First-principles data

crystal	symmetry	method	result	expt.
NaCl-type strontia	-	optPBE-vdW	Poisson's ratio (Hill average) 0.231; longitudinal speed of sound in a polycrystal 5.797 km/s; transverse speed of sound in a polycrystal 3.428 km/s; elastic Debye temperature 434.3 K	Poisson's ratio 0.235 (isotropic average of measured elastic constants), longitudinal speed of sound 5.761 km/s (240 K, Hill average of single-crystal elastic constants), transverse speed of sound 3.43 km/s (rock salt, single crystal, 300 K, Hill average from single-crystal constants, ultrasonic pulse), Debye temperature 438.5 K (rock salt, 296 K, from elastic constants, Hill average of single-crystal elastic constants, ultrasonic pulse)
LuBiTe3	R3m, No. 160	HSE	calculated band gap 1.4 eV	-